Calculated properties

Ba2YCu5S6 [C2/m], T = 300 K | r2SCAN meta-GGA | lattice thermal conductivity (a) 1.0 W/(m K) | lattice thermal conductivity (b) 1.8 W/(m K) | lattice thermal conductivity (c) 1.1 W/(m K)
half-Heusler YNiBi [F-43m], T = 300 K | r2SCAN meta-GGA | lattice thermal conductivity 7.4 W/(m K) | isotopically pure lattice thermal conductivity 7.4 W/(m K) | lattice thermal conductivity in 100 nm grains 4.9 W/(m K) | lattice thermal diffusivity 4.1 mm²/s | isochoric heat capacity 1.79 MJ/(m³ K) | heat capacity weighted anharmonic linewidth percent of frequency 0.77
ordered Mg0.5Zn0.5Se [R3m], T = 300 K | r2SCAN+rVV10 | lattice thermal conductivity 14 W/(m K) | isotopically pure lattice thermal conductivity 15 W/(m K) | lattice thermal conductivity in 100 nm grains 7.5 W/(m K) | lattice thermal diffusivity 8.7 mm²/s | isochoric heat capacity 1.59 MJ/(m³ K) | heat capacity weighted anharmonic linewidth percent of frequency 0.77
KAlSiS4 [I-4], T = 300 K | r2SCAN+rVV10 | lattice thermal conductivity 1.4 W/(m K) | isotopically pure lattice thermal conductivity 1.4 W/(m K) | lattice thermal conductivity in 100 nm grains 1.3 W/(m K) | lattice thermal diffusivity 1.0 mm²/s | isochoric heat capacity 1.39 MJ/(m³ K) | heat capacity weighted anharmonic linewidth percent of frequency 4.6
coesite (SiO2) [C2/c], at 600 K | r2SCAN meta-GGA | lattice thermal conductivity (a) 4.6 W/(m K) | lattice thermal conductivity (b) 3.6 W/(m K) | lattice thermal conductivity (c) 4.6 W/(m K)
MgP [P42/mnm], at 600 K | r2SCAN meta-GGA | lattice thermal conductivity (a) 5.6 W/(m K) | lattice thermal conductivity (b) 5.6 W/(m K) | lattice thermal conductivity (c) 6.8 W/(m K)
MnHC2O3 [P2_1/c], T = 300 K | r2SCAN meta-GGA | lattice thermal conductivity (a) 2.0 W/(m K) | lattice thermal conductivity (b) 1.8 W/(m K) | lattice thermal conductivity (c) 2.3 W/(m K)
ordered Mg2Sn0.5Ge0.5 [R-3m], T = 600 K | r2SCAN meta-GGA | lattice thermal conductivity (a) 2.9 W/(m K) | lattice thermal conductivity (b) 2.9 W/(m K) | lattice thermal conductivity (c) 2.6 W/(m K)
rock-salt zinc oxide [Fm-3m], T = 300 K | r2SCAN meta-GGA | lattice thermal conductivity 10 W/(m K) | isotopically pure lattice thermal conductivity 10 W/(m K) | lattice thermal conductivity in 100 nm grains 6.3 W/(m K) | lattice thermal diffusivity 2.8 mm²/s | isochoric heat capacity 3.65 MJ/(m³ K) | heat capacity weighted anharmonic linewidth percent of frequency 6.2 [lab value: ZnO (P63mc): thermal conductivity 60 W/(m K) (300 K)]
Y3AuO6 [P-1], T = 600 K | r2SCAN meta-GGA | lattice thermal conductivity (a) 4.7 W/(m K) | lattice thermal conductivity (b) 5.1 W/(m K) | lattice thermal conductivity (c) 3.7 W/(m K)
MgPSeS2 [C2/m], at 300 K | r2SCAN+rVV10 | lattice thermal conductivity 6.0 W/(m K) | isotopically pure lattice thermal conductivity 6.1 W/(m K) | lattice thermal conductivity in 100 nm grains 3.5 W/(m K) | lattice thermal diffusivity 3.7 mm²/s | isochoric heat capacity 1.61 MJ/(m³ K) | heat capacity weighted anharmonic linewidth percent of frequency 1.4
TaW [Fd-3m], T = 600 K | r2SCAN meta-GGA (remark: metallic, and in good metals electrons carry most of the heat; by r2SCAN, their part is 100 W/(m K) at 300 K; the lattice part leaves out scattering by electrons, so may be too high) | lattice thermal conductivity 45 W/(m K) | isotopically pure lattice thermal conductivity 47 W/(m K) | lattice thermal conductivity in 100 nm grains 27 W/(m K) | lattice thermal diffusivity 18 mm²/s | isochoric heat capacity 2.44 MJ/(m³ K) | heat capacity weighted anharmonic linewidth percent of frequency 0.23
inverse trirutile Cr2WO6 [P42/mnm], at 300 K | r2SCAN+U | lattice thermal conductivity (a) 26 W/(m K) | lattice thermal conductivity (b) 26 W/(m K) | lattice thermal conductivity (c) 28 W/(m K)
Sr2AgBiO6 [P2_1/c], T = 300 K | r2SCAN meta-GGA | lattice thermal conductivity 4.6 W/(m K) | isotopically pure lattice thermal conductivity 4.6 W/(m K) | lattice thermal conductivity in 100 nm grains 3.1 W/(m K) | lattice thermal diffusivity 2.0 mm²/s | isochoric heat capacity 2.28 MJ/(m³ K) | heat capacity weighted anharmonic linewidth percent of frequency 2.6
scandium aluminate perovskite, T = 300 K | r2SCAN meta-GGA | lattice thermal conductivity 12 W/(m K) | isotopically pure lattice thermal conductivity 12 W/(m K) | lattice thermal conductivity in 100 nm grains 7.8 W/(m K) | lattice thermal diffusivity 3.8 mm²/s | isochoric heat capacity 3.11 MJ/(m³ K) | heat capacity weighted anharmonic linewidth percent of frequency 1.2
BiCrWO6 [P42nm], at 300 K | r2SCAN+U | lattice thermal conductivity (a) 4.1 W/(m K) | lattice thermal conductivity (b) 4.1 W/(m K) | lattice thermal conductivity (c) 3.1 W/(m K)
L12 NbRu3 [Pm-3m], T = 600 K | r2SCAN meta-GGA (remark: metallic, and in good metals electrons carry most of the heat; by r2SCAN, their part is 56 W/(m K) at 300 K; the lattice part leaves out scattering by electrons, so may be too high) | lattice thermal conductivity 9.5 W/(m K) | isotopically pure lattice thermal conductivity 10 W/(m K) | lattice thermal conductivity in 100 nm grains 7.6 W/(m K) | lattice thermal diffusivity 3.4 mm²/s | isochoric heat capacity 2.82 MJ/(m³ K) | heat capacity weighted anharmonic linewidth percent of frequency 1.4
MgHgCd2S4 [I-42m], at 300 K | r2SCAN+rVV10 | lattice thermal conductivity 2.0 W/(m K) | isotopically pure lattice thermal conductivity 2.1 W/(m K) | lattice thermal conductivity in 100 nm grains 1.3 W/(m K) | lattice thermal diffusivity 1.3 mm²/s | isochoric heat capacity 1.55 MJ/(m³ K) | heat capacity weighted anharmonic linewidth percent of frequency 1.9
zinc metavanadate (ZnV2O6) [P-1], T = 300 K | r2SCAN meta-GGA | lattice thermal conductivity 3.3 W/(m K) | isotopically pure lattice thermal conductivity 3.3 W/(m K) | lattice thermal conductivity in 100 nm grains 2.7 W/(m K) | lattice thermal diffusivity 1.2 mm²/s | isochoric heat capacity 2.72 MJ/(m³ K) | heat capacity weighted anharmonic linewidth percent of frequency 2.8
Sr3MnAs3 [Pnma], T = 600 K | r2SCAN+rVV10 (remark: metallic, and in good metals electrons carry most of the heat; the lattice part leaves out scattering by electrons, so may be too high) | lattice thermal conductivity 0.80 W/(m K) | isotopically pure lattice thermal conductivity 0.80 W/(m K) | lattice thermal conductivity in 100 nm grains 0.72 W/(m K) | lattice thermal diffusivity 0.54 mm²/s | isochoric heat capacity 1.47 MJ/(m³ K) | heat capacity weighted anharmonic linewidth percent of frequency 3.8
double perovskite Sr2InSbO6, T = 600 K | r2SCAN meta-GGA | lattice thermal conductivity 2.2 W/(m K) | isotopically pure lattice thermal conductivity 2.2 W/(m K) | lattice thermal conductivity in 100 nm grains 1.9 W/(m K) | lattice thermal diffusivity 0.74 mm²/s | isochoric heat capacity 2.91 MJ/(m³ K) | heat capacity weighted anharmonic linewidth percent of frequency 6.5
Sn2TeAt2 [R-3m], T = 300 K | r2SCAN+rVV10 | lattice thermal conductivity (a) 1.2 W/(m K) | lattice thermal conductivity (b) 1.2 W/(m K) | lattice thermal conductivity (c) 0.49 W/(m K)
La2FeGaO6 [P2_1/c], T = 600 K | r2SCAN+U | lattice thermal conductivity 2.6 W/(m K) | isotopically pure lattice thermal conductivity 2.6 W/(m K) | lattice thermal conductivity in 100 nm grains 2.2 W/(m K) | lattice thermal diffusivity 0.81 mm²/s | isochoric heat capacity 3.25 MJ/(m³ K) | heat capacity weighted anharmonic linewidth percent of frequency 6.9
Te2SO7 [Pmn2_1], T = 300 K | r2SCAN+rVV10 | lattice thermal conductivity (a) 1.6 W/(m K) | lattice thermal conductivity (b) 1.5 W/(m K) | lattice thermal conductivity (c) 2.1 W/(m K)
HgCdO2 [C2/m], at 600 K | r2SCAN meta-GGA | lattice thermal conductivity (a) 3.8 W/(m K) | lattice thermal conductivity (b) 4.0 W/(m K) | lattice thermal conductivity (c) 7.0 W/(m K)
calcium scandate (CaSc2O4) [Cmcm], T = 300 K | r2SCAN meta-GGA | lattice thermal conductivity (a) 14 W/(m K) | lattice thermal conductivity (b) 10 W/(m K) | lattice thermal conductivity (c) 8.6 W/(m K)
Cu2HgSiTe3S [Cm], T = 300 K | r2SCAN+rVV10 | lattice thermal conductivity 1.2 W/(m K) | isotopically pure lattice thermal conductivity 1.2 W/(m K) | lattice thermal conductivity in 100 nm grains 0.85 W/(m K) | lattice thermal diffusivity 0.79 mm²/s | isochoric heat capacity 1.54 MJ/(m³ K) | heat capacity weighted anharmonic linewidth percent of frequency 3.7
neodymium oxytungstate (Nd2WO6) [P2_12_12_1], T = 300 K | r2SCAN meta-GGA | lattice thermal conductivity 3.0 W/(m K) | isotopically pure lattice thermal conductivity 3.0 W/(m K) | lattice thermal conductivity in 100 nm grains 2.0 W/(m K) | lattice thermal diffusivity 1.3 mm²/s | isochoric heat capacity 2.27 MJ/(m³ K) | heat capacity weighted anharmonic linewidth percent of frequency 2.3
Sm(OH)2Cl [Pnma], at 300 K | r2SCAN meta-GGA | lattice thermal conductivity (c) 3.7 W/(m K)
KFeS2 [C2/c], at 300 K | r2SCAN meta-GGA | lattice thermal conductivity 1.4 W/(m K) | isotopically pure lattice thermal conductivity 1.4 W/(m K) | lattice thermal conductivity in 100 nm grains 1.3 W/(m K) | lattice thermal diffusivity 0.93 mm²/s | isochoric heat capacity 1.52 MJ/(m³ K) | heat capacity weighted anharmonic linewidth percent of frequency 4.1
Cs3AlO3 [P21/c], at 300 K | r2SCAN meta-GGA | lattice thermal conductivity 0.51 W/(m K) | isotopically pure lattice thermal conductivity 0.51 W/(m K) | lattice thermal conductivity in 100 nm grains 0.48 W/(m K) | lattice thermal diffusivity 0.34 mm²/s | isochoric heat capacity 1.48 MJ/(m³ K) | heat capacity weighted anharmonic linewidth percent of frequency 5.9
SrNiP2O7 [P2_1/c], T = 600 K | r2SCAN+U | lattice thermal conductivity 1.5 W/(m K) | isotopically pure lattice thermal conductivity 1.5 W/(m K) | lattice thermal conductivity in 100 nm grains 1.4 W/(m K) | lattice thermal diffusivity 0.52 mm²/s | isochoric heat capacity 2.86 MJ/(m³ K) | heat capacity weighted anharmonic linewidth percent of frequency 4.1